{"formula": "Cd₂Si₂PSb₃", "sg": "No. 5", "xc": "HSE06", "calculated band gap E_g [eV]": 1.08}
{"formula": "KGeNbO₅", "sg": "No. 33", "xc": "DD-r2SCANH with spin-orbit coupling", "calculated band gap E_g [eV]": 6.53}
{"formula": "CH₂Br₂", "sg": "No. 15", "xc": "HSE06+D3", "calculated band gap E_g [eV]": 5.66}
{"formula": "CuGaTe₂", "case": "film with its surfaces parallel to the (110) planes, ca. 8 Å thick, outermost tellurium exchanged for selenium", "xc": "HSE06", "calculated band gap E_g [eV]": 1.73}
{"formula": "kuznetsovite (Hg₃(AsO₄)Cl)", "xc": "HSE06", "calculated band gap E_g [eV]": 3.34}
{"formula": "BaBiBS4", "sg": "C2/m", "xc": "HSE06", "calculated band gap E_g [eV]": 2.78, "experiment": "band gap = 2.34 eV (experimental value quoted from Geng et al.)"}
{"formula": "tetragonal BiOBr", "sg": "No. 129", "xc": "rev-vdW-DF2", "calculated band gap E_g [eV]": 2.12, "experiment": "band gap = 2.75 eV (indirect)"}
{"formula": "TlBiMn₂O₆", "sg": "No. 146", "xc": "HSE06", "calculated band gap E_g [eV]": 0.76}